First-principles data

Q: What does DFT-PBEsol give for MgZrN$_2$ in R-3m?
A: The density is 5.26 g/cm³.

Q: What does r2SCAN (Freysoldt) give for four-coordinate vacancy next to Sr in HfO$_2$ (Δμ(O) = −3 eV)?
A: The depth of the first electron is 1.55 eV and the correlation energy U is 0.669 eV.

Q: What does DFT-r2SCAN give for Eu$_3$V$_2$O$_7$ in I4/mmm?
A: The density is 7.58 g/cm³ and the cohesive energy is 6.09 eV/atom.

Task: estimate the PBEsol, at 300 K with vibrations result for alpha-AgAlO$_2$.
Answer: volume at 300 K with vibrations by PBEsol 11.09 Å³ per atom
In experiments on AgAlO2 (P63/mmc), the volume is 11.09 Å³/atom (diffraction).

Task: estimate the DFT-r2SCAN result for Hf$_2$TeO$_6$ in P2$_1$/c.
Answer: density 8.56 g/cm³, energy above competing phases 34 meV/atom and cohesive energy 6.43 eV/atom

Task: estimate the DFT-r2SCAN result for AsTe in C2/m.
Answer: volume 34.2 Å³ per atom

Task: estimate the DFT-PBE result for LaPd$_3$O$_4$ in Pm-3n.
Answer: volume 13.2 Å³ per atom

Task: estimate the DFT-r2SCAN result for Ti$_2$NbCN$_2$ in I4/mmm.
Answer: elastic constant C33 649.4 GPa, elastic constant C44 176.0 GPa, Drude plasma energy (mean over directions) 6.472 eV, Drude plasma energy (in the basal plane) 7.374 eV, Drude plasma energy (along c) 4.112 eV and resistivity times mean free path, ρλ (mean over directions) 8.338 10⁻¹⁶ Ω m²

Task: estimate the r2SCAN+rVV10, averaged at 300 K result for AgHg$_2$AsI$_2$ in I-42d.
Answer: mean hole mass 0.88 mₑ

Task: estimate the optB88-vdW result for AgCuAl$_2$ in P3m1 (remark: doubtful).
Answer: density of states within about 0.2 eV of the Fermi level 0.275 states/eV per atom

Q: What does DFT-PBEsol give for kotulskite (PdTe) (+1.5% biaxial strain in the (0001) plane, other dimensions held)?
A: The resistivity times mean free path, ρλ (in the basal plane) is 11.68 10⁻¹⁶ Ω m², the resistivity times mean free path, ρλ (along c) is 6.865 10⁻¹⁶ Ω m², the energy relative to the unstrained cell is 7.472 meV/atom and the mean in-plane stress, positive in tension is 3.676 GPa.

Q: What does DFT-HSE06 give for ZrTiN2I2 in Pmm2?
A: The calculated least direct gap is 1.31 eV.

Q: What does DFT-r2SCAN give for MoO$_2$Br$_2$ in Cc?
A: The electronic permittivity is 5.13.

Task: estimate the r2SCAN+U result for CsNiAuF$_6$ in I-4m2.
Answer: formation energy -1.92 eV per atom

Task: estimate the DFT-r2SCAN result for PbLaBiO$_4$ in I4mm.
Answer: net magnetic moment 0.00 μB per atom

Q: What does DFT-r2SCAN give for AgCrTiS$_4$ in I2$_1$2$_1$2$_1$?
A: The net magnetic moment is 0.00 μB per atom.

Q: What does DFT (LDA) give for bcc W?
A: The volume is 15.4 Å³ per atom.
Experiment gives it a volume of 15.85 Å³/atom (diffraction).

Q: What does DFT-r2SCAN give for TiNi$_2$Al in Fm-3m?
A: The volume is 12.5 Å³ per atom.

Task: estimate the DFT-PBEsol result for Mg$_8$Pb$_3$Si in Pm-3m.
Answer: volume 25.0 Å³ per atom

Q: What does rev-vdW-DF2 give for the (010) surface of CdAs in Pbca (7.8 Å film)?
A: The surface electron affinity is 4.12 eV.

Task: estimate the r2SCAN+rVV10 result for BaI$_4$ in Cm.
Answer: volume 44.9 Å³ per atom

Task: estimate the DFT-r2SCAN result for Mg3NF3 in Pm-3m.
Answer: density 3.21 g/cm³, energy above competing phases -15 meV/atom and cohesive energy 4.61 eV/atom
In the lab, it shows a density of 3.18 g/cm³ (cubic, X-ray density, powder X-ray diffraction).

Task: estimate the r2SCAN+rVV10 result for CdAu$_2$SiTe$_4$ in I-4.
Answer: net magnetic moment 0.00 μB per atom

Task: estimate the WC result for cubic ZrC.
Answer: density of states within about 0.2 eV of the Fermi level 0.152 states/eV per atom and mean Fermi velocity 5.653 10⁵ m/s

Q: What does r2SCAN+U give for CdMn$_2$O$_4$ in I4$_1$/a?
A: The net magnetic moment is 1.14 μB per atom.

Task: estimate the DFT-PBEsol result for PtNi$_2$PdGe$_2$Si$_2$ in Pm (on the lattice of PtCoNi2Ge2Si2).
Answer: density of states within about 0.2 eV of the Fermi level 0.233 states/eV per atom

Q: What does DFT-PBEsol give for GaBAsSb in R3m (+1.6% biaxial strain in the (0001) plane)?
A: The strain normal to the (0001) plane is -0.504 %.

Q: What does r2SCAN+rVV10 give for ClF in P2$_1$/c?
A: The density is 2.55 g/cm³, the energy above competing phases is 65 meV/atom and the cohesive energy is 1.59 eV/atom.

Task: estimate the r2SCAN+U result for FeReO$_5$ in C2/c.
Answer: density 4.98 g/cm³

Q: What does DFT-r2SCAN give for Li$_7$Sr$_3$Si$_2$ in P-3m1?
A: The volume is 27.5 Å³ per atom.

Task: estimate the DFT-HSE06 result for RbVF3 in Pm-3m.
Answer: calculated least direct gap 4.36 eV

Q: What does PET-OMat, quasi-harmonic to first order (on a structure that the potential relaxed and DFT didn't) give for FePO$_4$ in I-4?
A: The mean linear thermal expansion at 300 K by a learned potential is -1.6 10⁻⁶/K, the thermal expansion along a at 300 K by a learned potential is -35.4 10⁻⁶/K, the thermal expansion along b at 300 K by a learned potential is -35.4 10⁻⁶/K and the thermal expansion along c at 300 K by a learned potential is 66.1 10⁻⁶/K.